Sr2MnGe2O7 melilite
functional: DFT-HSE06
ε∞: 2.93
refr. index: 1.71
optical birefringence: 0.005
normal-incidence reflectivity from ε∞: 0.069
electronic polarizability αe: 17.1 Å³ per formula unit

Bi2O2S (bismuth oxysulfide) in I4/mmm
functional: DFT-r2SCAN
remark: has imaginary modes
ε∞: 9.75
refr. index: 3.12
optical birefringence: 0.307
normal-incidence reflectivity from ε∞: 0.265
electronic polarizability αe: 15.8 Å³ per formula unit
frequency of the highest polar LO mode: 532 cm⁻¹

beta-TeO2 in Pbca
functional: r2SCAN and r2SCAN+rVV10
ε∞: 4.84
ionic dielectric constant ε_ion: 12.2
refr. index: 2.20
optical birefringence: 0.312
normal-incidence reflectivity from ε∞: 0.141
electronic polarizability αe: 6.12 Å³ per formula unit
lab value: refractive index 2.18 (tellurite, orthorhombic, at 671 nm), size of the birefringence 0.35 (tellurite, single crystal, at 671 nm); TeO2 (alpha, tetragonal paratellurite, P41212): electronic permittivity 5.38 (single crystal, along c, 300 K, FT-IR reflectance)

MgIn2GeN4 in Pc
functional: r2SCANh
ε∞: 5.54
minimum optical phonon frequency at q = 0: 104 cm⁻¹
highest Γ-point phonon frequency including LO–TO splitting: 760 cm⁻¹

β-TiBr3 in P63/mcm
functional: r2SCAN+U+rVV10 and HSE06
ε∞: 4.05
ionic dielectric constant ε_ion: 2.34
refr. index: 2.01
optical birefringence: 0.354
normal-incidence reflectivity from ε∞: 0.113
electronic polarizability αe: 14.0 Å³ per formula unit

Ba3ZnTiWO9 in P6_3mc
functional: DFT-HSE06
ε∞: 4.13
refr. index: 2.03
optical birefringence: 0.015
normal-incidence reflectivity from ε∞: 0.116
electronic polarizability αe: 25.3 Å³ per formula unit

Co2V2O7 (cobalt pyrovanadate) in C2/m
functional: DFT-HSE06
ε∞: 4.95
refr. index: 2.22
optical birefringence: 0.065
normal-incidence reflectivity from ε∞: 0.144
electronic polarizability αe: 17.9 Å³ per formula unit

La3CoWO6S3 in P6_3/m
functional: DFT-r2SCAN
ε∞: 6.81
ionic dielectric constant ε_ion: 16.2
refr. index: 2.61
optical birefringence: 0.344
normal-incidence reflectivity from ε∞: 0.199
electronic polarizability αe: 33.3 Å³ per formula unit

Sr2FeSbO6 in I4/m
functional: DFT-HSE06
ε∞: 4.26
refr. index: 2.06
optical birefringence: 0.021
normal-incidence reflectivity from ε∞: 0.121
electronic polarizability αe: 15.5 Å³ per formula unit

CsIn5S8 in C2/m
functional: DFT-HSE06
ε∞: 6.05
refr. index: 2.46
optical birefringence: 0.093
normal-incidence reflectivity from ε∞: 0.178
electronic polarizability αe: 51.2 Å³ per formula unit

Cu3Mo2O9 in Pnma
functional: DFT-HSE06
ε∞: 3.79
refr. index: 1.95
optical birefringence: 0.115
normal-incidence reflectivity from ε∞: 0.103
electronic polarizability αe: 22.3 Å³ per formula unit

rock-salt barium oxide, based on the r2SCAN crystal structure
functional: r2SCAN with independent particles and HSE06's gap
ε∞: 3.68
lab value: electronic permittivity 3.83

Nowotny–Juza lithium zinc arsenide
functional: DFT-r2SCAN
ε∞: 10.2
ionic dielectric constant ε_ion: 5.70
refr. index: 3.20
optical birefringence: 0.000
normal-incidence reflectivity from ε∞: 0.274
electronic polarizability αe: 9.27 Å³ per formula unit

Sr2MgAsP in Cmc2_1
functional: DFT-HSE06
ε∞: 7.02
refr. index: 2.65
optical birefringence: 0.056
normal-incidence reflectivity from ε∞: 0.204
electronic polarizability αe: 22.0 Å³ per formula unit

KNdGeS4 in P2_1
functional: DFT-HSE06
ε∞: 4.42
refr. index: 2.10
optical birefringence: 0.264
normal-incidence reflectivity from ε∞: 0.126
electronic polarizability αe: 22.9 Å³ per formula unit

CdS in P63mc
functional: r2SCAN and r2SCAN+rVV10
ε∞: 5.46
ionic dielectric constant ε_ion: 3.38
refr. index: 2.34
optical birefringence: 0.003
normal-incidence reflectivity from ε∞: 0.160
electronic polarizability αe: 7.14 Å³ per formula unit
lab value: CdS (greenockite, P63mc): refractive index 2.5; CdS (hexagonal, P63mc): size of the birefringence 0.023 (at 589 nm); CdS (wurtzite, P63mc): electronic permittivity 5.2 (298 K)

TiPo3O8 in Ia-3
functional: DFT-HSE06
ε∞: 5.61
minimum optical phonon frequency at q = 0: 56 cm⁻¹
highest Γ-point phonon frequency including LO–TO splitting: 795 cm⁻¹

ZnAlBS4 in I-4
functional: DFT-r2SCAN
ε∞: 5.15
ionic dielectric constant ε_ion: 2.57
refr. index: 2.27
optical birefringence: 0.006
normal-incidence reflectivity from ε∞: 0.151
electronic polarizability αe: 18.2 Å³ per formula unit

half-Heusler NdPdBi
functional: r2SCAN and r2SCAN+rVV10
ε∞: 20.0
ionic dielectric constant ε_ion: 1.98
refr. index: 4.47
optical birefringence: 0.000
normal-incidence reflectivity from ε∞: 0.402
electronic polarizability αe: 16.1 Å³ per formula unit

CaCr2F10 in C2
functional: r2SCAN+U and HSE06
remark: has imaginary modes
ε∞: 2.23
refr. index: 1.49
optical birefringence: 0.039
normal-incidence reflectivity from ε∞: 0.039
electronic polarizability αe: 13.3 Å³ per formula unit
frequency of the highest polar LO mode: 796 cm⁻¹

Ca3Ta2O8 in Cmce
functional: DFT-r2SCAN
ε∞: 3.20
ionic dielectric constant ε_ion: 4.73
refr. index: 1.79
optical birefringence: 0.005
normal-incidence reflectivity from ε∞: 0.080
electronic polarizability αe: 19.9 Å³ per formula unit

BaLaAlO4 in P2_12_12_1
functional: DFT-r2SCAN
ε∞: 3.84
ionic dielectric constant ε_ion: 15.7
refr. index: 1.96
optical birefringence: 0.047
normal-incidence reflectivity from ε∞: 0.105
electronic polarizability αe: 12.1 Å³ per formula unit

K2SnBr6 (potassium hexabromostannate) in P4/mnc
functional: r2SCAN and r2SCAN+rVV10
remark: has imaginary modes
ε∞: 3.42
ionic dielectric constant ε_ion: 4.83
refr. index: 1.85
optical birefringence: 0.038
normal-incidence reflectivity from ε∞: 0.089
electronic polarizability αe: 30.4 Å³ per formula unit

CuAl3Se5 in P1
functional: DFT-r2SCAN
ε∞: 6.11
ionic dielectric constant ε_ion: 2.29
refr. index: 2.47
optical birefringence: 0.028
normal-incidence reflectivity from ε∞: 0.180
electronic polarizability αe: 31.7 Å³ per formula unit